Task: estimate the r2SCAN result for trigonal LiSrCu₂Sb₂ in P3̄m1, No. 164.
Answer: atomic volume 21.5 Å³ per atom

Task: estimate the r2SCAN result for rhombohedral VFe₄AlSi₂ in R3̄m, No. 166.
Answer: atomic volume 10.7 Å³ per atom

Task: estimate the r2SCAN result for hexagonal WMnP₂ in P6₃/mmc, No. 194.
Answer: atomic volume 14.0 Å³ per atom

Task: estimate the PBEsol result for hexagonal Mo₄AgGeC₂ in P6̄m2, No. 187.
Answer: atomic volume 13.4 Å³ per atom

Task: estimate the r²SCAN+rVV10 result for C13H12MnN8 in P-1.
Answer: atomic volume 10.0 Å³ per atom

Task: estimate the r2SCAN result for orthorhombic TiRuSi in Pnma, No. 62.
Answer: atomic volume 14.4 Å³ per atom
In the lab, TiRuSi (Ima2) shows a volume of 14.16 Å³/atom (diffraction).

Q: What does r2SCAN give for tetragonal Pd₂CuAl in I4/mmm, No. 139?
A: The atomic volume is 13.6 Å³ per atom.

Q: What does r2SCAN give for cubic LaPtSi in P2₁3, No. 198?
A: The atomic volume is 22.4 Å³ per atom.

Q: What does HSE06 give for orthorhombic InAl₂N₃ in Cmc2₁, No. 36?
A: The atomic volume is 11.8 Å³ per atom.

Task: estimate the r2SCAN result for LaCo2Al5 in Immm.
Answer: atomic volume 16.9 Å³ per atom

Task: estimate the r²SCAN+rVV10 result for rhombohedral Na₃BiCl₆ in R3̄, No. 148.
Answer: atomic volume 26.7 Å³ per atom

Q: What does r2SCAN give for monoclinic Mg₂ZnCdSe₄ in Cm, No. 8 (biaxially strained by +3% in the (010) plane)?
A: The atomic volume is 26.9 Å³ per atom.